{"compound": "L12 Zn3Mn", "space_group": "Pm-3m, no. 221", "expt.": "volume 14.38 Å³/atom (diffraction)", "method": "r2SCAN", "volume at 300 K [Å³/atom]": 14.09, "density at 300 K [g/cm³]": 7.40, "static bulk modulus [GPa]": 95, "bulk modulus at 0 K [GPa]": 93, "bulk modulus at 300 K [GPa]": 88, "heat capacity at constant pressure at 300 K [J/(mol K)]": 99.2}
{"compound": "scheelite HfGeO4", "expt.": "volume 10.34 Å³/atom (diffraction), bulk modulus 242 GPa (high-pressure angle-dispersive powder X-ray diffraction)", "method": "r2SCAN", "volume at 300 K [Å³/atom]": 10.42, "density at 300 K [g/cm³]": 8.37, "static bulk modulus [GPa]": 235, "bulk modulus at 0 K [GPa]": 230, "bulk modulus at 300 K [GPa]": 227, "heat capacity at constant pressure at 300 K [J/(mol K)]": 108.0}
{"compound": "Ga7AlP8", "space_group": "F-43m", "method": "r2SCAN", "volume at 300 K [Å³/atom]": 20.45, "density at 300 K [g/cm³]": 3.87, "static bulk modulus [GPa]": 88, "bulk modulus at 0 K [GPa]": 87, "bulk modulus at 300 K [GPa]": 86, "heat capacity at constant pressure at 300 K [J/(mol K)]": 346}
{"compound": "LaAuSb (lanthanum gold antimonide)", "space_group": "P63/mmc, no. 194", "expt.": "volume 26.13 Å³/atom (295 K, diffraction)", "method": "r2SCAN+rVV10", "volume at 300 K [Å³/atom]": 26.97, "density at 300 K [g/cm³]": 9.39, "static bulk modulus [GPa]": 72, "bulk modulus at 0 K [GPa]": 72, "bulk modulus at 300 K [GPa]": 69, "heat capacity at constant pressure at 300 K [J/(mol K)]": 75.0}
{"compound": "TiCrP (titanium chromium phosphide)", "space_group": "P-62m, no. 189", "expt.": "volume 12.96 Å³/atom (diffraction)", "method": "r2SCAN", "volume at 300 K [Å³/atom]": 12.83, "density at 300 K [g/cm³]": 5.65, "static bulk modulus [GPa]": 199, "bulk modulus at 0 K [GPa]": 192, "bulk modulus at 300 K [GPa]": 187, "heat capacity at constant pressure at 300 K [J/(mol K)]": 66.0}
{"compound": "chalcopyrite MgSiP2", "expt.": "volume 20.65 Å³/atom (diffraction), density 2.296 g/cm³ (chalcopyrite, X-ray)", "method": "r2SCAN", "volume at 300 K [Å³/atom]": 20.99, "density at 300 K [g/cm³]": 2.26, "static bulk modulus [GPa]": 78, "bulk modulus at 0 K [GPa]": 77, "bulk modulus at 300 K [GPa]": 76, "heat capacity at constant pressure at 300 K [J/(mol K)]": 83.2}
{"compound": "3R-MoS2", "expt.": "volume 17.61 Å³/atom (diffraction), density 5.0098 g/cm³ (3R, single crystal), bulk modulus 49 GPa (3-layer polytype, powder, 300 K, synchrotron X-ray diffraction); MoS2 (P63/mmc): heat capacity 63.47 J/(mol K) (298.15 K)", "method": "r2SCAN+rVV10", "volume at 300 K [Å³/atom]": 18.18, "density at 300 K [g/cm³]": 4.87, "static bulk modulus [GPa]": 38, "bulk modulus at 0 K [GPa]": 37, "bulk modulus at 300 K [GPa]": 35, "heat capacity at constant pressure at 300 K [J/(mol K)]": 62.7}
{"compound": "RhSi", "space_group": "Pnma", "expt.": "density 8.071 g/cm³ (MnP type, X-ray density); RhSi (P21/c): volume 13.04 Å³/atom (diffraction)", "method": "r2SCAN", "volume at 300 K [Å³/atom]": 13.79, "density at 300 K [g/cm³]": 7.89, "static bulk modulus [GPa]": 200, "bulk modulus at 0 K [GPa]": 195, "bulk modulus at 300 K [GPa]": 191, "heat capacity at constant pressure at 300 K [J/(mol K)]": 44.8}